Calculated properties

YHBrI in P6_3mc, No. 186, at 2 gigapascals / DFT (LDA) / lowest optical phonon at the zone centre (negative if imaginary): 30.10 cm⁻¹
FrAu in Fm-3m / DD-RSH-CAM with spin-orbit coupling / calculated band gap: 2.5 eV
Ba4CuGa3 in Pmm2, No. 25 / DFT (r2SCAN) / nearest neighbours (Cu–Ga): 2.41 Å / nearest neighbours (Ga–Ga): 2.54 Å / nearest neighbours (Ba–Cu): 3.32 Å / nearest neighbours (Ba–Ga): 3.32 Å
Rb2SmAcTe4 in P2/m / hybrid DFT (HSE06) (remark: 4f levels left out) / calculated band gap: 2.2 eV
BaMg6Ag2 in P4/mmm, No. 123, neutral Mg-on-Ag antisite, vs. pure elements, 36 atoms/cell / SevenNet-0 (machine-learned potential) / formation energy: 0.5 eV
KAgO2 in Pmmm, No. 47 / SevenNet-l3i5+D3(BJ) (machine-learned potential) / lowest optical phonon at the zone centre (negative if imaginary): 77.13 cm⁻¹
F-43m CuI(100) on I4/mcm SrS2(001), fit 2 / r2SCAN+rVV10 with HSE06 band edges / valence offset (film less substrate): -0.0416 eV / conduction offset (film less substrate): 0.138 eV
CuCrO2 in R-3m / r2SCAN+U / largest spin moment within a sphere: 2.44 μB [experimental value: ordered moment = 2.8 μB (single crystal, for Cr, 5 K, neutron diffraction)]
YU3P4 in Cmmm, No. 65 / DFT (r2SCAN) / absorption of a small sphere in water (400 to 700 nm): 12 μm²/μm³ / absorption of a small sphere in water (700 to 1350 nm): 9.6 μm²/μm³
PbB2GeO6 in R-3, No. 148, in the CaB2GeO6 lattice / HSE06+BSE / binding energy of the lowest direct exciton: 0.706 eV / energy of the lowest bright exciton: 5.193 eV / refractive index at 589 nm with excitons: 2.084
Al7P4As3 in R3m, No. 160 / DFT (r2SCAN) / formation energy: -0.7 eV/atom
La3Ag4Au4 in Immm, No. 71 / DFT (r2SCAN) / nearest neighbours (Ag–Au): 2.70 Å / nearest neighbours (La–Au): 3.20 Å
CaLuCuTe3 in P2_1/m, No. 11 / r2SCAN+rVV10 / energy above hull: 14 meV/atom / cohesive energy: 4.36 eV/atom / density: 6.50 g/cm³ / formation energy with spin-orbit coupling: -1.281 eV/atom
Mg5NiAu4 in P4/mmm, No. 123 / DFT (r2SCAN) / states at the Fermi level per eV per atom of its element (Ni 3d): 0.65 / states at the Fermi level per eV per atom of its element (Au 5d): 0.046
PtZn8Ga2 in C2/m, No. 12 / DFT (r2SCAN) / nearest neighbours (Zn–Zn): 2.53 Å / nearest neighbours (Pt–Zn): 2.54 Å / nearest neighbours (Zn–Ga): 2.60 Å
Sr3YFeO6 in R-3c, at 300 K / r2SCAN+U / lattice thermal conductivity within one 100 nm grain (a): 3.0 W/(m K) / lattice thermal conductivity within one 100 nm grain (b): 3.0 W/(m K) / lattice thermal conductivity within one 100 nm grain (c): 5.9 W/(m K)